DFT results

When unstrained Bi2O2Se (body-centred tetragonal, I4/mmm) is measured, the electron mass is 0.14 m_e (single crystal, in the basal plane, 10 K, ARPES). According to HISS+SOC, bismuth oxyselenide (Bi2O2Se) in I4/mmm (+0.75% shear strain between [001] and [100]) has a conduction-band effective mass of 0.21 m₀.
According to r²SCAN+rVV10, ordered Mg0.5Cd0.5Te in Pmn21 has a conduction-band effective mass of 0.17 m₀.
At the r2SCAN meta-GGA level, NaOCN in R3m shows a conduction-band effective mass of 0.64 m₀.
According to r2SCAN meta-GGA, Ca1 F8 Mg2 Sr1 in I-4 has a conduction-band effective mass of 0.55 m₀.
At the r²SCAN+U level, NiVO3 in P-1 shows a conduction-band effective mass of 5.30 m₀.
At the r²SCAN+U level, Cu1 Mg14 Ni1 O16 in Pmmm shows a conduction-band effective mass of 2.90 m₀.
At the r²SCAN+U level, Cr1 Gd2 O7 Sb1 in Imma shows a conduction-band effective mass of 0.70 m₀.
At the r2SCAN meta-GGA level, Ge3 P2 Pt1 in P1 shows a conduction-band effective mass of 0.22 m₀.
At the r2SCAN meta-GGA level, Bi2 I1 O4 Tb1 in P4/mmm shows a conduction-band effective mass of 0.24 m₀.
According to GGA-PBEsol, As1 B6 N1 P4 in P3m1 (at 5 GPa) (remark: doubtful: the gap is so narrow that the bands may be inverted) has a conduction-band effective mass of 0.29 m₀.
At the r²SCAN+U level, Mn1 Ni1 O4 Zn1 in P4122 shows a conduction-band effective mass of 1.80 m₀.
At the mBEEF level, Au1 Br4 I1 K2 in C2/m (remark: doubtful) shows a conduction-band effective mass of 0.21 m₀.
According to r2SCAN meta-GGA, Bi1 La1 O6 Sc2 in Imm2 (remark: doubtful) has a conduction-band effective mass of 0.79 m₀.
At the r2SCAN meta-GGA level, Ga4B3N7 in R3 (remark: doubtful) shows a conduction-band effective mass of 0.54 m₀.
According to HSE06 hybrid DFT, B1 Be2 H1 O3 in R-3c (+3% biaxial strain in the (0001) plane, other dimensions held) has a conduction-band effective mass of 1.37 m₀.
At the r²SCAN+rVV10 level, NpH3CPO5 in P-1 shows a conduction-band effective mass of 9.20 m₀.
At the r²SCAN+rVV10 level, Cu2Pt(NH3)2(CN)6 in P-3m1 shows a conduction-band effective mass of 6.80 m₀.
At the GGA-PBEsol level, alpha-nickel(II) molybdate in C2/m (+0.8% biaxial strain in the (100) plane) shows a conduction-band effective mass of 1.84 m₀.
According to TASK, N2 W1 Zn1 in P63/mmc has a conduction-band effective mass of 0.47 m₀.
At the rev-vdW-DF2 level, Pd1 Pt5 S12 in C2/m (-0.8% uniaxial strain along [100]) shows a conduction-band effective mass of 0.29 m₀.
At the r2SCAN meta-GGA level, F6 Mg1 Rh1 in P312 shows a conduction-band effective mass of 36.00 m₀.
According to TASK, Al1 Re1 Sn1 in I4mm has a conduction-band effective mass of 0.39 m₀.
At the r2SCAN meta-GGA level, B3 O15 P3 Pb1 Sr2 in C2 (+3% uniaxial strain along [100]) (remark: doubtful) shows a conduction-band effective mass of 2.81 m₀.
According to r2SCAN meta-GGA, In2 Li2 S6 Si1 in Cc has a conduction-band effective mass of 0.45 m₀.
According to r2SCAN meta-GGA, Ba3InRh2O9 in P63/mmc has a conduction-band effective mass of 5.10 m₀.
At the mBJ level, Hf1 K1 La1 O6 Zr1 in Cm (remark: doubtful) shows a conduction-band effective mass of 4.61 m₀.
According to r2SCAN meta-GGA, Ca1 Pb1 Sr1 in Pnma has a conduction-band effective mass of 0.26 m₀.
At the r2SCAN meta-GGA level, Mo1 N3 Y1 in C2/c shows a conduction-band effective mass of 1.60 m₀.
According to r2SCAN meta-GGA, F8 Ga1 Hg2 Rb1 in P-1 has a conduction-band effective mass of 0.60 m₀.
At the r2SCAN meta-GGA level, Ag1 Pt2 Se4 in P2/m shows a conduction-band effective mass of 0.22 m₀.
According to r²SCAN+rVV10, Cu1 Nd2 Rb1 S3 Se1 in Cmcm has a conduction-band effective mass of 0.67 m₀.
At the r2SCAN meta-GGA level, Br6 Cd1 Ge1 Li2 in R3 shows a conduction-band effective mass of 0.94 m₀.